Simulation summary

compound & symmetry & case & theory & remark & result & measured \\
\hline
YMg2ZrAu4 & P4/mmm & - & r2SCAN & - & shear modulus 28.7 GPa; Young's modulus 79.0 GPa; Poisson ratio 0.38; density 10.8 g/cm³; hydrostatic bulk modulus 107 GPa; universal anisotropy index 0.35 & - \\
TiZr3Pb4O12 & I4mm, #107 & hole carriers & HSE06+SOC & - & Seebeck coefficient at 900 K (doping 1e+18 per cm³) 642 μV/K; Seebeck coefficient at 900 K (doping 1e+19 per cm³) 444 μV/K; Seebeck coefficient at 900 K (doping 1e+20 per cm³) 251 μV/K; Seebeck coefficient at 900 K (doping 1e+21 per cm³) 97 μV/K & - \\
AuTe2Cl & Cmcm, #63 & (001) slab, Te-terminated, with AuCl beneath & r2SCAN+rVV10 & - & work function 5.56 eV & - \\
Ga2MnS4 & P-42m, #111 & - & HSE06 & - & calculated least direct gap 2.69 eV & Ga2MnS4 (I-4): band gap 3.75 eV (single crystal, along c, spectroscopic ellipsometry) \\
Al2MnCr & P4/mmm, #123 & - & PET-OMat-S (machine-learned potential) & - & shear modulus (Hill average) 79.88 GPa; Young's modulus (Hill average) 193.9 GPa; elastic constant C11 233.7 GPa; elastic constant C12 30.52 GPa; elastic constant C13 85.39 GPa; elastic constant C33 150.2 GPa & - \\
LaCuSi & P63/mmc & (10-12) surface & r2SCAN & - & work function 3.34 eV & - \\
Ga2Rb2P2S9 & Pmn21, #31 & - & r2SCAN+rVV10 and r2SCAN & signs depend on the cell's orientation & piezoelectric stress coefficient (e15) -0.08 C/m²; piezoelectric stress coefficient (e24) -0.07 C/m²; piezoelectric stress coefficient (e31) -0.03 C/m²; piezoelectric stress coefficient (e32) -0.04 C/m²; piezoelectric stress coefficient (e33) 0.05 C/m² & - \\
cubic MgPd(110) on a rhombohedral KPrO2(10-14) substrate & - & - & r2SCAN+rVV10 with HSE06 band edges & this method failed a lab check: a barrier's change between two metals on one substrate; 4f levels left out & electron barrier 2.13 eV; hole barrier 2.89 eV & - \\